Calculated properties

CaTiIr2Ge in I-4m2 by PBEsol+DMFT => electronic heat capacity coefficient γ 9.095 mJ/(mol K²)
Li2 O2 in P6̄2m by r2SCAN => vibrational entropy (50 K) 1.2 J/(mol K), vibrational entropy (100 K) 8.0 J/(mol K), vibrational entropy (200 K) 34.0 J/(mol K), vibrational entropy (298 K) 60.0 J/(mol K), vibrational entropy (600 K) 118.4 J/(mol K), vibrational entropy (1000 K) 166.8 J/(mol K) [lab value: Li2 O2 (P63/mmc): standard entropy = 13.5 cal/(mol K) (298 K)]
Al11 Cr4 in P1̄ by PBEsol+DMFT => electronic heat capacity coefficient γ 89.10 mJ/(mol K²)
Ge1 Ir1 Ti1 in P6̄m2, under uniaxial strain of -1.5% in the [0001] direction by PBEsol+DMFT => electronic heat capacity coefficient γ 4.890 mJ/(mol K²)
Ba1 Ca1 Cu1 Si3 in Fmmm by r2SCAN => energy above hull 28 meV/atom, cohesive energy 4.18 eV/atom, states at Fermi level 0.16 per eV per atom, unenhanced Sommerfeld coefficient 2.22 mJ/(mol K²), density 3.92 g/cm³
Mg1 Te5 Zn4 in P3m1 by r²SCAN+rVV10 => vibrational entropy (50 K) 70 J/(mol K), vibrational entropy (100 K) 169 J/(mol K), vibrational entropy (200 K) 313 J/(mol K), vibrational entropy (298 K) 406 J/(mol K), vibrational entropy (600 K) 576 J/(mol K), vibrational entropy (1000 K) 703 J/(mol K)
Ni8PtP2 in Cm by r2SCAN => energy above hull 107 meV/atom, cohesive energy 4.76 eV/atom, states at Fermi level 0.78 per eV per atom, unenhanced Sommerfeld coefficient 20.2 mJ/(mol K²), density 9.74 g/cm³, formation energy with spin-orbit coupling -0.241 eV/atom
Y2CoGa in P21/m by r2SCAN => energy above hull 113 meV/atom, cohesive energy 4.30 eV/atom, states at Fermi level 0.71 per eV per atom, unenhanced Sommerfeld coefficient 6.72 mJ/(mol K²), density 5.71 g/cm³
Chevrel-phase Mo₃Se₄ by r2SCAN => isochoric heat capacity (50 K) 49.0 J/(mol K), isochoric heat capacity (100 K) 109.2 J/(mol K), isochoric heat capacity (200 K) 152.6 J/(mol K), isochoric heat capacity (298 K) 163.8 J/(mol K), isochoric heat capacity (600 K) 172.2 J/(mol K), isochoric heat capacity (1000 K) 173.6 J/(mol K)
cubic perovskite CsCaF₃ by r2SCAN => isochoric heat capacity (50 K) 38.0 J/(mol K), isochoric heat capacity (100 K) 73.5 J/(mol K), isochoric heat capacity (200 K) 104.0 J/(mol K), isochoric heat capacity (298 K) 114.0 J/(mol K), isochoric heat capacity (600 K) 122.0 J/(mol K), isochoric heat capacity (1000 K) 123.5 J/(mol K)
Os2Rh5Cu in I4/mmm, on the lattice of Fe2Rh5Cu by PBEsol+DMFT => electronic heat capacity coefficient γ 23.664 mJ/(mol K²)
B2 Cr2 Ir1 in Pnnm by r2SCAN => energy above hull 20 meV/atom, cohesive energy 5.65 eV/atom, states at Fermi level 0.42 per eV per atom, unenhanced Sommerfeld coefficient 4.90 mJ/(mol K²), density 10.36 g/cm³, formation energy with spin-orbit coupling -0.354 eV/atom
Co2 Cu1 Pd2 in I4mm by PBEsol+DMFT => electronic heat capacity coefficient γ 114.45 mJ/(mol K²)
ilmenite-type CuVO3 in R-3 by r2SCAN => isochoric heat capacity (50 K) 14.0 J/(mol K), isochoric heat capacity (100 K) 39.5 J/(mol K), isochoric heat capacity (200 K) 76.5 J/(mol K), isochoric heat capacity (298 K) 96.0 J/(mol K), isochoric heat capacity (600 K) 116.0 J/(mol K), isochoric heat capacity (1000 K) 121.5 J/(mol K)
Al1 Bi1 O6 Rh1 in P3̄1c by r2SCAN => isochoric heat capacity (50 K) 19.8 J/(mol K), isochoric heat capacity (100 K) 57.6 J/(mol K), isochoric heat capacity (200 K) 126.0 J/(mol K), isochoric heat capacity (298 K) 166.5 J/(mol K), isochoric heat capacity (600 K) 207.0 J/(mol K), isochoric heat capacity (1000 K) 217.8 J/(mol K)
C2 N3 Ti5 in Immm by PBEsol+DMFT => electronic heat capacity coefficient γ 9.57 mJ/(mol K²)
amorphous indium-germanium-selenium (11 at.% In, 19 at.% Ge and 70 at.% Se) by r²SCAN+rVV10 (remark: a learned potential made the glass) => vibrational entropy at 300 K 4.96 k_B per atom, zero-point energy 26.8 meV/atom
pyrite-type RuS₂, at 6 GPa by PBEsol => lowest optical phonon at the zone centre (negative if imaginary) 185.1 cm⁻¹, mean linear thermal expansion coefficient at 300 K 4.984 10⁻⁶/K, mean Grüneisen parameter at 300 K 1.417, heat capacity at constant pressure at 300 K 61.05 J/(mol K), entropy at 298.15 K 53.25 J/(mol K) [lab value: RuS2 (Pa-3) at ambient pressure: heat capacity = 60.81 J/(mol K) (powder, 298.15 K, adiabatic calorimetry), standard entropy = 56.04 J/(mol K) (powder, 298.15 K, adiabatic calorimetry)]
Cr1 Cu1 Mn1 S4 in Imma by r2SCAN => vibrational entropy (50 K) 9.8 J/(mol K), vibrational entropy (100 K) 42.7 J/(mol K), vibrational entropy (200 K) 116.9 J/(mol K), vibrational entropy (298 K) 175.0 J/(mol K), vibrational entropy (600 K) 289.1 J/(mol K), vibrational entropy (1000 K) 376.6 J/(mol K)
LaNi in Cmcm by PBEsol+DMFT => electronic heat capacity coefficient γ 4.116 mJ/(mol K²) [lab value: Sommerfeld coefficient = 5 mJ/(mol K²)]
ZrPd2Pt in P4/mmm by r2SCAN => energy above hull 7 meV/atom, cohesive energy 5.83 eV/atom, states at Fermi level 0.18 per eV per atom, unenhanced Sommerfeld coefficient 1.72 mJ/(mol K²), density 12.89 g/cm³, formation energy with spin-orbit coupling -0.928 eV/atom
Ag5 Sn1 Zn2 in I4/mmm by r2SCAN => energy above hull 95 meV/atom, cohesive energy 2.50 eV/atom, states at Fermi level 0.26 per eV per atom, unenhanced Sommerfeld coefficient 4.80 mJ/(mol K²), density 9.41 g/cm³, formation energy with spin-orbit coupling 0.068 eV/atom
Hf1 O4 Ti1 in P1 by r2SCAN => isochoric heat capacity (50 K) 14.4 J/(mol K), isochoric heat capacity (100 K) 41.4 J/(mol K), isochoric heat capacity (200 K) 87.0 J/(mol K), isochoric heat capacity (298 K) 112.2 J/(mol K), isochoric heat capacity (600 K) 138.0 J/(mol K), isochoric heat capacity (1000 K) 145.2 J/(mol K)
Ag2 Au1 Br8 Sr1 in P2/m by r²SCAN+rVV10 => energy above hull 91 meV/atom, cohesive energy 2.73 eV/atom, states at Fermi level 0.34 per eV per atom, unenhanced Sommerfeld coefficient 9.7 mJ/(mol K²), density 5.13 g/cm³, formation energy with spin-orbit coupling -0.737 eV/atom